LiRaCl3 in I4/mcm by r2SCAN, of the electrons alone, at long wavelengths -> refractive index n 1.765, Δn 0.020
ferric titanate (Fe$_{2}$TiO$_{5}$) in Cmcm, double counting: following, kelvin: 600 by PBEsol+DMFT at 600 K -> proportion of states on the magnetic ions at that gap's poorer edge 2 %
α-lithium gallium oxide in R$\bar{3}$m by HSE06@PBE -> calculated E$_{g}$^dir 5.901 eV [expt.: LiGaO2 (Pna21): band gap = 5.6 eV (powder, optical band gap)]
L11 CuPt by LDA -> minimum optical phonon frequency ω$_{min}$ at the Γ point (imaginary modes negative) 116.5 cm-1
h-magnesia in P6$_{3}$/mmc by HSE06 -> mean atomic volume 11 Å^3/atom [expt.: MgO (Fm-3m): volume = 9.31 Å³/atom (296 K, diffraction)]
NF$_{8}$Br in I$\bar{4}$ by HSE06 -> calculated E$_{g}$^dir 4.64 eV
perovskite potassium nickel trifluoride in Pm$\bar{3}$m by r2SCAN -> mean atomic volume 13 Å^3/atom
NbSiC2 in P3m1 by r2SCAN+D3(BJ)-ATM (remark: doubtful: the average over energy may be far from the value at the Fermi level itself, and can even change the other way) -> density of electronic states g(E) within roughly 0.2 eV on either side of the Fermi level 0.322 states/eV per atom
Y$_{3}$LaI$_{6}$ in Cm by r2SCAN+rVV10 -> density 5.12 g/cm³, cohesive energy 3.93 eV/atom
Ge2SeTe in P21/m, sheet, 1 layer by r2SCAN+rVV10 -> cleaving energy 0.4 J m⁻²
Ta7Ga in P4/mmm by r2SCAN -> density 15.80 g/cm³, cohesive energy 7.42 eV/atom, D(E$_{F}$) 0.823 per eV per atom
GaBPSb in P3m1, -4.5% uniaxial strain parallel to [0001] by AM05 -> mean atomic volume 19 Å^3/atom